| Compound | Symmetry | Case | Method | Remark | Result | measured |
|---|---|---|---|---|---|---|
| potassium calcium magnesium bromide (K2CaMgBr6) | P2_1/c, #14 | - | r2SCAN+rVV10 shifted to the HSE06 gap | - | direct optical absorption onset E_onset at 1 μm⁻¹ 5.71 eV; calculated offset of the absorption onset above the band gap 0.02 eV; direct optical absorption onset E_onset at 10 μm⁻¹ 6.20 eV; absorption coefficient at 589 nm from direct transitions 0.00 per μm; ideal solar cell efficiency for a 0.5 μm thick absorber with direct absorption only 0.0 % | - |
| bilayer with PbI2 on top of MoTe2 | - | - | r2SCAN+rVV10 with HSE06 band edges | this method failed a lab check: barrier for holes | hole barrier from MoTe2 into PbI2 1.711 eV | - |
| LiAmTi2O6 | Pmc21 | - | DFT-HSE06 | - | calculated min. direct gap 3.21 eV | - |
| barium hafnium vanadium oxide (Ba2HfVO6) | I4/mmm, #139 | - | r2SCAN+U | - | E_hull 45 meV per atom; density ρ 7.44 g/cm^3; E_form (SOC) -3.303 eV per atom | - |
| CaY4Pt5 | P4/mmm | - | DFT-r2SCAN | - | interband imaginary permittivity ε″ at 3 eV 5.6; interband imaginary permittivity ε″ at 5 eV 11 | - |
| Zr2V2Co15 | R-3m | - | DFT-r2SCAN | - | saturation magnetization 1.08 T; spin polarisation at the Fermi level -49 % | - |
| Mn4P2O9 | Pnma | - | MACE-MPA-0 (machine-learned potential) | without LO-TO splitting | maximum zone-center phonon frequency (no LO-TO splitting) 1098 cm⁻¹ | - |
| YIrIn2 | Cmcm | - | DFT-r2SCAN | - | G 34.7 GPa; elastic modulus (E) 93.7 GPa; ν 0.35; density ρ 9.71 g/cm^3; bulk modulus of elasticity 103 GPa; elastic anisotropy (universal index) 1.7 | - |
| intermetallic PrCuSn | P6_3/mmc, #194 | holes | DFT-HSE06 | - | Seebeck coefficient (1e+18 cm⁻³ doping, 600 K) -15 μV/K; Seebeck coefficient (1e+19 cm⁻³ doping, 600 K) -15 μV/K; Seebeck coefficient (1e+20 cm⁻³ doping, 600 K) -14 μV/K; Seebeck coefficient (1e+21 cm⁻³ doping, 600 K) -10 μV/K | - |
| C12H16Cs2N12O16Zn | C2/m | - | DFT-HSE06 | - | calculated E_gap 6.2 eV | - |
| scandium titanium boride (ScTiB4) | P6/mmm, #191 | SL with (m, n) = (1, 1) | DFT (LDA) | - | formation energy -1.1 eV per atom | - |
| Ca2Ge | Pnma | gap: own, wavelength: 589, thickness: 500 | r2SCAN with independent particles and r2SCAN+rVV10's gap, where absorption reaches 1 per μm | 0.46 eV above the gap | absorption onset (α = 1 μm⁻¹) 1.02 eV | - |
| ZnAs2F12 | P-1, #2 | - | HSE06+D3(BJ) | - | calculated smallest direct gap 6.949 eV | - |
| Rb2AuGaH6 | Cm | - | DFT-r2SCAN | - | electron effective mass 1.10 m0 | - |
| SiH3Cl | Pmn2_1, #31 | - | HSE06+D3 | - | lowest Γ-point phonon frequency excluding acoustic modes (imaginary reported as negative) 55.77 cm⁻¹ | - |
| Mn2(AsO4)(OH) | Pnnm | at 300 K | r2SCAN+U | - | phonon frequency below which 50% of the heat is carried 49 cm⁻¹; phonon frequency below which 90% of the heat is carried 143 cm⁻¹ | - |
| Cr3Si deposited on 3C-SiC(001) | - | - | DFT-r2SCAN | - | interfacial energy 2.66 J/m2 | - |
| C9H10ClNO5S | P-1, #2 | - | DFT-HSE06 | - | calculated E_gap 3.0 eV | - |
| gamma-CuI | - | - | DFT (LDA) | - | volume 26 Å³/atom | volume = 29.08 Å³/atom (diffraction) |
| SiGe | Pmma, #51 | - | DFT-r2SCAN | - | ΔE vs. P4322 order -0.018 meV per atom | - |
| SnB5O7F3 | Cmc2_1, #36 | - | DFT-r2SCAN | - | energy separation ΔE to the next valence band 0.11 eV | - |
| spodiosite-type Ca2CrO4Cl | - | - | DFT-HSE06 | - | calculated min. direct gap 2.35 eV | - |
| uranium iron phosphide (U2Fe12P7) | P-6, #174 | - | DFT-r2SCAN | - | Fermi-level DOS including spin-orbit effects 0.32 per eV per atom | - |
| Pb2NbO2(SeO3)2Cl | P2_1, #4 | - | DFT-r2SCAN | - | Pb 6s PDOS per atom integrated over occupied states 1.9; occupied Pb 6s band centre relative to the VBM -5.35 eV; Pb 6p PDOS per atom integrated over occupied states 0.9; occupied Pb 6p band centre relative to the VBM -2.79 eV; Nb 4d PDOS per atom integrated over occupied states 2.6; occupied Nb 4d band centre relative to the VBM -3.73 eV | - |
| intermetallic Sc3PdSn3 | C2/m, #12 | - | DFT-r2SCAN | - | Sn 5p PDOS per atom integrated over occupied states 3.1; DOS-weighted average of E − EF over occupied Sn 5p states -2.77 eV | - |
| IrNb3(PO4)6 | R3, #146 | - | DFT-r2SCAN | - | calculated slope of the minimum direct gap vs. ln(V/V0) -0.38 eV; bulk modulus of elasticity 62.7 GPa | - |
| Nb12InAl3 | Pmmm | -1.5% uniaxial strain along [010] | vdW-DF-C09 | - | electronic DOS in a window of about ±0.4 eV centered on the Fermi energy 1.230 states/eV per atom | - |
| lithium lead bromide (Li2Pb3Br8) | C2/m, #12 | - | r2SCAN + SOC | - | hole-band spin splitting 0.00 meV; valence-band spin-splitting strength αv 0.00 eV Å; conduction-band spin splitting Δc 0.00 meV; linear spin-splitting coefficient of the conduction band 0.00 eV Å | - |
| intermetallic Ti2Nb3Ru | P6_3/mmc, #194 | - | DFT-r2SCAN | - | calculated E_gap 0.0 eV | - |
| yttrium scandium nitride (YScN2) | P4/mmm, #123 | - | DFT-r2SCAN | has imaginary modes; without LO-TO splitting | maximum zone-center phonon frequency (no LO-TO splitting) 535 cm⁻¹ | - |
| nickel cobalt selenide (Ni2CoSe4) | C2/m, #12 | - | DFT-r2SCAN | - | formation energy -0.3 eV per atom | - |
| intermetallic Mg2HgSn | Fm-3m, #225 | - | vdW-DF2 | - | bulk elastic modulus 33 GPa | - |